rhombohedral ordered PaAs0.5P0.5 (R-3m) by DFT (r2SCAN) => volumetric mass density 10.20 g/cm³, E_compound − E_competing phases -4 meV per atom, E_coh 6.09 eV/atom, Fermi-level density of states 0.87 per eV per atom
monoclinic Cs3Sb7 (Cm) by HSEsol => formation energy per atom -0.30 eV/atom
orthorhombic TlKSe (Pnma) by DFT (r2SCAN) => total magnetic moment per atom 0.00 μ_B/atom
monoclinic TlCs5Te3 (Cm) by DFT (PBE) => total magnetic moment per atom 0.00 μ_B/atom
cubic niobium monoxide (Pm-3m) by DFT (r2SCAN) => atomic volume 12.5 Å³ per atom [experiment: volume = 12.44 Å³/atom (diffraction)]
orthorhombic indium oxybromide (Pmmn) by DFT (r2SCAN) => electronic dielectric constant 3.69, frequency of the softest optical mode at the Brillouin-zone center 45 1/cm, frequency of the highest optical mode at the Γ point (LO–TO splitting included) 619 1/cm, Δn (in-plane) 0.202
tetragonal MoHfTe (P4/nmm) by a learned potential, which relaxed it where DFT didn't => MLIP equilibrium volume V0 21.61 Å³ per atom, formation energy after relaxation with a machine-learned potential only -0.430 eV/atom, ΔE_hull from MLFF-only structural relaxation 153 meV per atom
HfCoInAl4 (P4/mmm) by DFT (r2SCAN) => bulk elastic modulus 118 GPa
hexagonal Os2Ac2I (P-6m2) by r²SCAN+rVV10 (remark: the magnetic order is undecided) => maximum atomic magnetic moment μ_max 0.30 μ_B, saturation magnetisation μ_0M_s 0.08 T, absolute value of the spin polarization at EF 14 %, energy of the lowest non-ferromagnetic order relative to the ferromagnetic state 0.0 meV per magnetic atom
BeWO4 (P2/c) by DFT (r2SCAN) => volumetric mass density 6.78 g/cm³, E_compound − E_competing phases 138 meV per atom, E_coh 6.25 eV/atom
Ba3CaLa8Se16 (P-4) by DFT (r2SCAN) => electronic dielectric constant 7.51
orthorhombic AgMo (Pmma) by DFT (PBEsol) => formation energy per atom 0.48 eV/atom